Calculated properties

## Mn₆SnPo₄ (space group #139)
r2SCAN+rVV10 results
mean atomic volume: 28.2 Å3/atom

## TiTaMo₅ (space group #42)
HSE06 results
mean atomic volume: 15.8 Å3/atom

## Sr₂CuAs₂ (space group #12)
r2SCAN+rVV10 results
mean atomic volume: 24.6 Å3/atom

## C6H11Cl3O2 (space group P21/c), at 1 GPa
r2SCAN+D4 results
mean atomic volume: 9.4 Å3/atom
observed: C6H11Cl3O2 (P21/c) at ambient pressure: volume = 10.42 Å³/atom (223 K, diffraction)

## Fe₃O₄ (space group #11)
r2SCAN+U results
mean atomic volume: 10.9 Å3/atom
observed: Fe3O4 (Fd-3m): volume = 10.56 Å³/atom (diffraction)

## HfTaMn (space group #107)
r2SCAN results
mean atomic volume: 16.5 Å3/atom

## TaTi₂Ni₃Al₁₈ (space group #5)
PBEsol results
mean atomic volume: 14.8 Å3/atom

## C₆H₁₆Br₂GeP₂ (space group #15)
r2SCAN+rVV10 results
mean atomic volume: 11.1 Å3/atom
observed: volume = 11.41 Å³/atom (120 K, diffraction)

## Ti₃Mo₂ (space group #166), +1% biaxial strain parallel to (0001)
r2SCAN results
mean atomic volume: 16.4 Å3/atom

## LaNaOS (space group #129)
r2SCAN results
mean atomic volume: 19.9 Å3/atom

## AuCu₄In (space group #65)
HSEsol results
mean atomic volume: 13.8 Å3/atom

## CdPo (space group #216)
HSE06+D3 results
mean atomic volume: 36.4 Å3/atom
observed: volume = 37.01 Å³/atom (diffraction)

## Ba2ScUS6 (space group P21/c)
r2SCAN+rVV10 results
mean atomic volume: 25.7 Å3/atom

## NiI₃ (space group #148)
r2SCAN+U+rVV10 results
mean atomic volume: 32.0 Å3/atom

## ZrW (space group #227)
PBEsol results
mean atomic volume: 17.9 Å3/atom

## BiPtAlSe₄ (space group #129)
r2SCAN+rVV10 results
mean atomic volume: 25.1 Å3/atom

## PtCu₂Al (space group #123)
r2SCAN results
mean atomic volume: 13.0 Å3/atom

## SrAuIn₂Ge (space group #107), +1% strain applied along the [110] axis
PBEsol results
mean atomic volume: 24.2 Å3/atom

## La₅Y₃Sb₈ (space group #166)
HSE06 results
mean atomic volume: 32.8 Å3/atom

## Ti12FeCo3 (space group C2/m), -2% biaxial strain in the (001) plane
r2SCAN results
mean atomic volume: 14.5 Å3/atom

## C₁₂H₁₅NO₄ (space group #2)
r2SCAN+rVV10 results
mean atomic volume: 8.4 Å3/atom

## Tl₂PbIn₂Br₆ (space group #12)
r2SCAN+rVV10 results
mean atomic volume: 37.0 Å3/atom

## Cs₂SnCl₂At₂ (space group #139)
SCAN results
mean atomic volume: 43.6 Å3/atom

## CuTiO₂ (space group #74)
r2SCAN+U results
mean atomic volume: 11.7 Å3/atom